Calculated properties

Within OFR2, GaAlCu3NiHf2 [P3m1] ((0001) plane strained biaxially by +2.25%) is found to have a density of states within about 0.4 eV of the Fermi level of 0.416 states/eV per atom.
Within DFT-r2SCAN, InLuO3 [P63cm] is found to have a computed non-polar reference's band gap of 2.30 eV.
Within DFT-r2SCAN, Ti6Co7Al16 [Fm-3m] is found to have a site moments (Ti) of 0.31 μB.
Within DFT-r2SCAN, AuO [C2/c] is found to have a states at Fermi level with spin-orbit coupling of 0.20 per eV per atom.
Within DFT (LDA), ordered Ta0.6Nb0.4N [P-6m2] is found to have a computed band gap of 0.00 eV.
Holes in TiGeTe6 [C2/m] was studied in r²SCAN with spin–orbit coupling (remark: The undoped crystal's own electrons and holes change the coefficient by 10 μV/K or more up to 10¹⁹ per cm³ at 600 K and up to 10²⁰ at 900 K, and the second set's often at heavier doping and lower temperature too. Those values, of which some even have their sign reversed, hang on the gap, and on giving electrons and holes the same relaxation time. r2SCAN usually makes a gap too narrow. HSE06 gives these bands a gap of 0.48 eV), where its Seebeck coefficient at 600 K (doping 1e+18 per cm³) equals 10 μV/K, its Seebeck coefficient at 600 K (doping 1e+19 per cm³) equals 276 μV/K, its Seebeck coefficient at 600 K (doping 1e+20 per cm³) equals 202 μV/K and its Seebeck coefficient at 600 K (doping 1e+21 per cm³) equals 34 μV/K.
Sn4La3Sr3 [Amm2] was studied in DFT-r2SCAN, where its energy above hull equals 60 meV/atom, its cohesive energy equals 3.81 eV/atom, its density equals 5.46 g/cm³ and its formation energy with spin-orbit coupling equals -0.794 eV/atom.
TaRb2Te3 [P-1] was studied in r²SCAN+rVV10, where its elastic constant (C24) equals 6.2 GPa, its elastic constant (C25) equals 1.0 GPa, its elastic constant (C26) equals 1.9 GPa, its elastic constant (C34) equals -2.7 GPa, its elastic constant (C35) equals -1.5 GPa and its elastic constant (C36) equals -0.3 GPa.
Within r²SCAN+rVV10, the Si(111)/InGaO3(10-10) interface, fit 3 is found to have a shortest distance across of 1.66 Å.
Interstitial H in KGeO(PO4) [Pna21] was studied in DFT-HSE06, where its transition level above valence band (+1/-1) equals 4.50 eV and its transition level below conduction band (+1/-1) equals 1.14 eV.
In experiments on KN3 (I4/mcm), the density is 2.038 g/cm³ and the bulk modulus is 18.6 GPa (powder, X-ray equation of state). tetragonal KN3 was studied in DFT-r2SCAN, where its shear modulus equals 14.0 GPa, its Young's modulus equals 35.2 GPa, its Poisson ratio equals 0.26, its density equals 2.06 g/cm³, its hydrostatic bulk modulus equals 23.7 GPa and its universal anisotropy index equals 0.38.
RhPdPtSb [P4/nmm] was studied in DFT-r2SCAN, where its plasma frequency equals 4.39 eV, its rms Fermi velocity equals 5.54 ×10⁵ m/s, its resistivity times mean free path equals 15.3 ×10⁻¹⁶ Ω m², its lowest plasma frequency equals 3.90 eV, its highest plasma frequency equals 5.23 eV and its resistivity times mean free path along best axis equals 10.6 ×10⁻¹⁶ Ω m².
Within DFT-HSE06, Sc2Ba9Si6O24 [R-3] is found to have a computed least direct gap of 6.42 eV and a computed band gap with spin-orbit coupling of 6.20 eV.
Zn3Pt2Ir [Cmmm] was studied in DFT-r2SCAN, where its electrons per atom (filled shells, Ir 5d) equals 8.5, its band centre from the Fermi level (filled shells, Ir 5d) equals -2.50 eV, its electrons per atom (filled shells, Pt 5d) equals 9.3, its band centre from the Fermi level (filled shells, Pt 5d) equals -3.49 eV, its electrons per atom (filled shells, Zn 3d) equals 10 and its band centre from the Fermi level (filled shells, Zn 3d) equals -7.29 eV.
Within DFT-PBEsol, a substitutional selenium impurity at the chlorine site in SnTlCl3 [R3c] (1 in every 18 substituted) is found to have a computed widest gap near the Fermi level of 1.023 eV and a computed gap between filled and empty levels of 0.000 eV.
Mg2NiS3O [Amm2] was studied in DFT-HSE06 (remark: doubtful), where its computed band gap equals 0.38 eV.